Q: What does r2SCAN+rVV10 give for RbBi5Nb4O18 [Cm]?
A: The modulus of elasticity in shear is 50 GPa and the elastic modulus is 119 GPa.

Q: What does r2SCAN give for tetragonal Rh₂NiTi₃ [P4/mmm]?
A: The modulus of elasticity in shear is 45.9 GPa, the elastic modulus is 128 GPa, the Poisson ratio is 0.39, the mass per unit volume is 7.92 g/cm^3, the bulk modulus under hydrostatic loading is 195 GPa and the universal elastic anisotropy index is 0.24.

Task: estimate the r2SCAN+rVV10 result for monoclinic BiBa₆P₃ [P2₁/m].
Answer: modulus of elasticity in shear 12 GPa and elastic modulus 31 GPa

Task: estimate the r2SCAN result for orthorhombic SnAg₃Sr₂ [Pmc2₁].
Answer: modulus of elasticity in shear 18.7 GPa, elastic modulus 49.3 GPa, Poisson ratio 0.32, mass per unit volume 6.43 g/cm^3, bulk modulus under hydrostatic loading 43.9 GPa and universal elastic anisotropy index 0.58

Q: What does r2SCAN give for spinel nickel cobalt sulfide?
A: The modulus of elasticity in shear is 60 GPa and the elastic modulus is 156 GPa.

Task: estimate the r2SCAN result for alpha-titanium silicocarbide.
Answer: modulus of elasticity in shear 149 GPa and elastic modulus 356 GPa
Experiment gives it a shear modulus of 143.8 GPa (polycrystal, 298 K, resonant ultrasound spectroscopy) and a Young's modulus of 339 GPa (polycrystal).

Task: estimate the r2SCAN result for La2Ni2In [P4/mbm].
Answer: modulus of elasticity in shear 27.1 GPa, elastic modulus 71.7 GPa, Poisson ratio 0.32, mass per unit volume 7.51 g/cm^3, bulk modulus under hydrostatic loading 66.8 GPa and universal elastic anisotropy index 0.62

Q: What does r2SCAN give for rocksalt holmium arsenide?
A: The modulus of elasticity in shear is 60.7 GPa, the elastic modulus is 147 GPa, the Poisson ratio is 0.21, the mass per unit volume is 8.28 g/cm^3, the bulk modulus under hydrostatic loading is 84.9 GPa and the universal elastic anisotropy index is 0.48.